First-principles data

ZrB12 in Fm-3m, No. 225 by DFT-PBEsol -> isotropic modulus of rigidity 208 GPa, isotropic Young's modulus 484 GPa, polycrystalline Poisson's ratio ν 0.165, c11 442 GPa, c12 140 GPa, c13 140 GPa [experiment: C11 = 443 GPa (low-temperature measurement), C12 = 129 GPa (low-temperature measurement)]
alpha-SnSe, +4.5% shear strain between [010] and [100] by r²SCANh -> calculated minimum direct band gap 1.566 eV [experiment: unstrained SnSe (orthorhombic, Pnma): smallest direct gap = 1.2 eV (300 K)]
Ba2LaNbO6 (11-1) surface in C2/m, No. 12, O-terminated, with 2 Ba beneath, from the bulk band edges by DFT-HSE06 -> surface electron affinity (EA) 0.11 eV
double perovskite Ba2MgWO6 in Fm-3m, No. 225, on the r2SCAN structure by r²SCAN0 -> calculated E_g 5.36 eV
Al2Se2S in Imm2, No. 44 by r²SCAN+rVV10 and r²SCAN (remark: signs depend on the cell's orientation) -> piezoelectric constant e15 0.14 C m⁻², piezoelectric constant e24 0.29 C m⁻², piezoelectric constant e31 0.05 C m⁻², piezoelectric constant e32 0.09 C m⁻², piezoelectric constant e33 0.00 C m⁻²
Sr4BiMoH4 in Cmmm, No. 65 by BEEF-vdW -> total magnetic moment per atom 0.48 Bohr magnetons per atom
α-GaO(OH) in Pnma, No. 62 by r²SCAN+rVV10 -> bulk modulus B_0 148 GPa
La2ScPd4Sb3 in P-4m2, No. 115 by DFT-r2SCAN -> absolute value of the nuclear quadrupole coupling constant of scandium 8.54 MHz, highest NQR transition frequency for Sc 1.83 MHz
h-YInO3, neutral vacancy on the oxygen sublattice (VO), site 4b at 1/3 2/3 0.24, O-rich by DFT-r2SCAN -> unrelaxed defect formation energy 4.41 eV, Δμ_tot 0.0 μB
Y4SnC2Bi in P-6m2, No. 187 by DFT-r2SCAN (remark: metallic, and in good metals electrons carry most of the heat) -> bulk-to-shear modulus ratio 1.71, longitudinal sound velocity 4.81 km s⁻¹, S-wave velocity V_S 2.76 km s⁻¹, average speed of sound 3.06 km s⁻¹, T_Debye 322 K, glass limit of κ_lat 0.72 W/m-K
ordered Ga0.75Al0.25Sb in P-43m, No. 215, free holes by r²SCAN+SOC (remark: The undoped crystal's own electrons and holes change the coefficient by 10 μV/K or more up to 10¹⁸ per cm³ at 600 K and up to 10¹⁹ at 900 K, and the second set's often at heavier doping and lower temperature too. Those values, of which some even have their sign reversed, hang on the gap, and on giving electrons and holes the same relaxation time. r2SCAN usually makes a gap too narrow. HSE06 gives these bands a gap of 0.83 eV) -> Seebeck coefficient at 900 K and a carrier concentration of 1e+18 cm⁻³ -10 μV/K, Seebeck coefficient at 900 K and a carrier concentration of 1e+19 cm⁻³ 327 μV/K, Seebeck coefficient at 900 K and a carrier concentration of 1e+20 cm⁻³ 185 μV/K, Seebeck coefficient at 900 K and a carrier concentration of 1e+21 cm⁻³ 76 μV/K
B2PSb in R3m, No. 160, +4.5% biaxial strain in the (0001) plane, other dimensions held by DFT-HSE06 -> calculated E_g 1.21 eV
Pd3In2 in P-3m1, No. 164 by PET-OMat-S (machine-learned potential) -> wavenumber of the lowest-lying optical phonon at the Brillouin zone centre (negative if imaginary) 70.10 cm^-1
WMo3Te2Se6 in P3m1, electrons by r²SCAN+SOC (remark: The undoped crystal's own electrons and holes change the coefficient by 10 μV/K or more up to 10¹⁸ per cm³ at 600 K and up to 10¹⁹ at 900 K, and the second set's often at heavier doping and lower temperature too. Those values hang on the gap, and on giving electrons and holes the same relaxation time. r2SCAN usually makes a gap too narrow. HSE06 gives these bands a gap of 0.83 eV) -> Seebeck coefficient at room temperature and a carrier concentration of 1e+18 cm⁻³ -541 μV/K, Seebeck coefficient at room temperature and a carrier concentration of 1e+19 cm⁻³ -344 μV/K, Seebeck coefficient at room temperature and a carrier concentration of 1e+20 cm⁻³ -155 μV/K, Seebeck coefficient at room temperature and a carrier concentration of 1e+21 cm⁻³ -58 μV/K
SrZnSi in C2/m by DFT-r2SCAN -> Sr 4d projected DOS at the Fermi level (states/eV per Sr atom) 0.17, Zn 3d projected DOS at the Fermi level (states/eV per Zn atom) 0.004, Si 3p projected DOS at the Fermi level (states/eV per Si atom) 0.11
HgIF in P21/m, No. 11 by r²SCAN+rVV10 shifted to the HSE06 gap -> refractive index n at 33° from [100] (λ = 589 nm) 2.08, n (λ = 589 nm, E at 24° to c) 2.51, refractive index n_b at 589 nm 3.15
TaCr2Mn in F-43m, +2.4% biaxial strain in the (111) plane, other dimensions held by DFT-PBEsol -> N(E) within ~0.2 eV of E_F 0.712 states/eV per atom, ⟨v_F⟩ 2.344 10⁵ m/s, strain energy per atom 24.39 meV per atom, ⟨σ_∥⟩ (tension positive) 12.21 GPa
Au2In2PbSb in R3m by DFT-PBEsol -> formation energy per atom -0.12 eV atom⁻¹
double perovskite Sr2DyRuO6 by DFT-r2SCAN -> G 73.2 GPa, Young's modulus 189 GPa, Poisson's coefficient ν 0.29, ρ 6.49 g/cm3, bulk modulus B 152 GPa, elastic anisotropy (universal index) 0.33
amorphous Al94Hf6 oxide by r²SCAN with HSE06's shift (remark: a learned potential made the glass) -> calculated Tauc band gap 5.867 eV, refractive index at 633 nm 1.709
Ca2RuGa6 in P-3m1, No. 164 by DFT-r2SCAN -> V/N 18.6 Å3/atom
Zr2Rh2Ga3 in C2/m, No. 12 by DFT-r2SCAN -> stiffness matrix element C46 -6.0 GPa
Zr5Sn3 in P63/mcm by DFT-r2SCAN -> phonon cutoff frequency 272 cm^-1, ⟨ω_ph⟩ 149 cm^-1, Debye temperature from the mean phonon frequency 287 K, largest phonon band gap 0 cm^-1, zero-point energy 27.8 meV per atom, constant-volume specific heat capacity at 298 K 0.234 J/g·K
Zr3PdPt2Ga2Al in Amm2 by DFT-r2SCAN -> average Bader charge of Zr 1.74 e, average Bader charge of Pd -1.89 e, average Bader charge of Pt -2.35 e, average Bader charge of Ga -0.06 e, average Bader charge of Al 1.50 e